Computed values

At the DFT-r2SCAN level, a (10-11) slab of rhombohedral MnAg₆F₁₂ (space group R-3, no. 148) (F termination above Ag, F and Ag) shows an isotropic surface stress f (tensile positive) of -0.1 N/m.
At the DFT-r2SCAN level, monoclinic Sc₆Ge₂SeS₃ (space group C2/m, no. 12) shows a bulk elastic modulus of 90 GPa.
According to MACE-MPA-0 (machine-learned potential), cubic VCsCl₆ (space group F-43m, no. 216) has an E_form of -1.4 eV per atom.
At the vdW-DF-cx level, C49 zirconium disilicide shows a volume per atom of 17 Å³/atom. Experiment gives it a volume of 16.71 Å³/atom (diffraction).
According to r2SCAN+U, MgCrSF5 (space group P-1) has a highest spin moment in any atom-centred sphere of 2.41 μ_B.
At the DFT-r2SCAN level, cubic MoN (molybdenum mononitride) (space group Pm-3m, no. 221) shows an imaginary dielectric function ε_2 (interband only) at 0.5 eV of 5.9, an imaginary dielectric function ε_2 (interband only) at 0.75 eV of 8.6, an imaginary dielectric function ε_2 (interband only) at 1 eV of 11, an imaginary dielectric function ε_2 (interband only) at 1.25 eV of 15, an imaginary dielectric function ε_2 (interband only) at 1.5 eV of 29 and an imaginary dielectric function ε_2 (interband only) at 2 eV of 25.
At the r2SCAN+rVV10 level, Cs2Pd2NpSe4 (space group C2/m) shows a saturation magnetic polarisation J_s of 0.13 T and a P(E_F) of 5 %.
According to r2SCAN+rVV10, orthorhombic La₄SbP₃ (space group Pmmm, no. 47) has a N(E_F) including spin-orbit coupling of 0.04 per eV per atom.
According to DFT-HSE06, rhombohedral Eu₂PBr (space group R-3m, no. 166) has a calculated smallest direct gap of 0.77 eV.
At the DFT-r2SCAN level, Y2C2Se (space group C2/c) shows an unscreened Drude ħω_p of 1.98 eV, a minimum principal-axis bare plasma energy ħω_p,min of 1.05 eV, an energy of the lowest-lying plasmon of 16.01 eV, a solar absorptance of an opaque sample of 54 % and a width of the photon-energy range with hyperbolic dispersion of 1.39 eV.
At the DFT-r2SCAN level, hexagonal ZrHfCSe (space group P-6m2, no. 187) shows a ħω_p of 3.00 eV, a square root of the mean-square Fermi velocity of 5.85 ×10⁵ m/s, an electrical resistivity times electron MFP of 35.1 ×10⁻¹⁶ Ω m², a minimum plasma frequency of 2.36 eV, a maximum plasma frequency of 3.27 eV and a best-axis ρλ of 29.1 ×10⁻¹⁶ Ω m².
According to DFT-r2SCAN, triclinic Ag₆CaF₁₂ (space group P1, no. 1) has a logarithmic volume derivative of the magnetic moment of 0.18 and a bulk modulus of 39.6 GPa.
At the r2SCAN+rVV10 level, orthorhombic InSr₂N (space group Cmcm, no. 63) shows a Re ε_r at 633 nm wavelength of 2.9 and an ε_2 at 633 nm of 11.
At the r2SCAN+U and HSE06 level, NiP4O11 (space group P21/c) shows a strongest IR peak position of 951 cm⁻¹, an I_IR of the strongest band of 1301 km/mol, a total intensity of the IR-active modes of 11484 km/mol and a maximum polar LO phonon wavenumber of 1407 cm⁻¹.
According to DFT-r2SCAN, triclinic Zn₅AlV₄ (space group P1, no. 1) has a bulk elastic modulus of 137 GPa.
According to r2SCAN+rVV10, triclinic PuKGe₂Br₈ (space group P-1, no. 2) has a magnitude of m_s(Pu) with SOC of 4.63 μ_B and a net spin moment with SOC of 4.85 μB per formula unit.
According to r2SCAN+rVV10, tetragonal In₃AgSb₂Te₂ (space group P-4m2, no. 115) (elements: metals) has a lowest antisite pair formation energy of 0.48 eV.
At the HSE06 with spin–orbit coupling level, monoclinic HgCu₂SiSeS₃ (space group Cm, no. 8) shows an intrinsic carrier density at 900 K of 9.2e+15 per cm³.
At the DFT-r2SCAN level, orthorhombic NbGe₂ (niobium digermanide) (space group Pnma, no. 62) shows a ρ of 7.75 g/cm3, a cohesive energy (E_coh) of 4.98 eV per atom and a density of states at the Fermi level of 0.509 per eV per atom. Measurements on NbGe2 (CrSi2 type, P6222) find a density of 8.295 g/cm³ (X-ray density).
At the DFT (LDA) level, tetragonal SnAu₂ (space group P4/nmm, no. 129) shows an E_form of -0.1 eV per atom.
According to DFT-HSE06, monoclinic Fe₆OF₁₁ (space group Cm, no. 8) has a largest magnitude of the magnetisation integrated over one Fe-centred atomic sphere of 3.85 μ_B and a largest magnitude of the magnetisation integrated over one O-centred atomic sphere of 0.18 μ_B.
At the r2SCAN shifted to the HSE06 gap level, monoclinic Pb₂NaIO₆ (space group P2₁/c, no. 14) shows a n(589 nm) nearly ⊥ bc of 2.15, a n(589 nm) at 7° from c of 2.16 and a n_b(589 nm) of 2.18.
At the G0W0 with spin-orbit coupling level, BiAuP2S6 (space group R3) shows a calculated band-gap energy of 2.4 eV.
According to DFT-r2SCAN, orthorhombic Y₂WO₆ (yttrium oxytungstate) (space group P2₁2₁2₁, no. 19) (temperature: 300 K) has a median MFP of heat-carrying phonons of 48 nm, a v_median of heat-carrying phonons of 2.8 km s⁻¹ and a median lifetime of heat-carrying phonons of 15 ps.